{"formula": "Pt5In", "sg": "C2/m", "xc": "DFT-HSE06", "calculated band gap [eV]": 0.00}
{"formula": "Mg2SnBi", "sg": "Cmcm", "xc": "DFT-HSE06", "calculated band gap [eV]": 0.00}
{"formula": "Mo₂RhS₂Se₄", "sg": "P3m1", "xc": "rVV10", "calculated band gap [eV]": 0.00}
{"formula": "ordered Cs₀.₅Rb₀.₅InBr₃", "sg": "Cm", "xc": "DFT-r2SCAN", "calculated band gap [eV]": 3.09}
{"formula": "Cr₆CN", "sg": "P1̄", "xc": "DFT-r2SCAN", "calculated band gap [eV]": 0.00}
{"formula": "SrHfO₃", "sg": "Pnma", "xc": "r2SCANh", "calculated band gap [eV]": 5.67, "measured": "SrHfO3 (Pnma): band gap = 6.1 eV (film, spectroscopic ellipsometry)"}
{"formula": "La₄Ge₅Si₂", "sg": "P2/m", "xc": "DFT-HSE06", "calculated band gap [eV]": 0.00}
{"formula": "ordered W₀.₅Mo₀.₅", "sg": "Fd3̄m", "xc": "DFT-r2SCAN", "calculated band gap [eV]": 0.00}
{"formula": "NaTaN₂", "sg": "I4̄2d", "xc": "DFT-HSE06", "calculated band gap [eV]": 3.52}
{"formula": "CsFeI₃", "sg": "P6₃/mmc", "case": "spins ferromagnetic", "xc": "DFT-HSE06", "calculated band gap [eV]": 3.03}
{"formula": "Tl3Nd2ErSe6", "sg": "C2/m", "xc": "DFT-HSE06", "remark": "4f levels left out", "calculated band gap [eV]": 1.65}
{"formula": "Hf2Sn3S10", "sg": "P-3m1", "xc": "r2SCAN+D3(BJ)", "calculated band gap [eV]": 1.43}